{"compound": "Ta5NiRu6", "space_group": "Immm", "method": "r2SCAN", "bulk elastic modulus [GPa]": 259}
{"compound": "Ta4O5", "space_group": "I41/amd", "method": "r2SCAN", "bulk elastic modulus [GPa]": 243}
{"compound": "hexagonal MnPdAs", "space_group": "P-62m", "method": "r2SCAN", "bulk elastic modulus [GPa]": 119}
{"compound": "thiospinel MgTi2S4", "method": "r2SCAN", "bulk elastic modulus [GPa]": 82}
{"compound": "clathrate-I Ba4Au3Si20", "method": "r2SCAN", "bulk elastic modulus [GPa]": 85}
{"compound": "monoclinic Mn3(PO4)2", "space_group": "P2_1/c", "method": "r²SCAN+U", "bulk elastic modulus [GPa]": 88}
{"compound": "rock-salt ScSb", "space_group": "Fm-3m", "method": "r²SCAN+rVV10", "bulk elastic modulus [GPa]": 73, "measured": "bulk modulus = 58 GPa (powder, synchrotron X-ray diffraction under pressure)"}
{"compound": "rhombohedral Sr4SnS5", "space_group": "R-3m", "method": "PET-MAD-S 1.6 (machine-learned potential)", "bulk elastic modulus [GPa]": 52}
{"compound": "tetragonal NbPd5Zn4", "space_group": "P4/mmm", "method": "r2SCAN", "bulk elastic modulus [GPa]": 170}
{"compound": "orthorhombic Sr3Ga3Si2", "space_group": "Cmcm", "method": "r2SCAN", "bulk elastic modulus [GPa]": 48}
{"compound": "orthorhombic GdTi2O5", "space_group": "Pbam", "method": "r²SCAN+U", "bulk elastic modulus [GPa]": 158}
{"compound": "triclinic Co(C4H6N8)(N3)2", "space_group": "P-1", "method": "r²SCAN+rVV10", "bulk elastic modulus [GPa]": 28}
{"compound": "orthorhombic Fe2NiPt6", "space_group": "Fmmm", "method": "r2SCAN", "bulk elastic modulus [GPa]": 240}
{"compound": "Th2ReOs7B8", "space_group": "P1", "method": "r2SCAN", "bulk elastic modulus [GPa]": 285}
{"compound": "tetragonal NiPd", "space_group": "P4/nmm", "method": "r2SCAN", "bulk elastic modulus [GPa]": 195}
{"compound": "monoclinic Mo2Rh2Pt5", "space_group": "C2/m", "method": "r2SCAN", "bulk elastic modulus [GPa]": 286}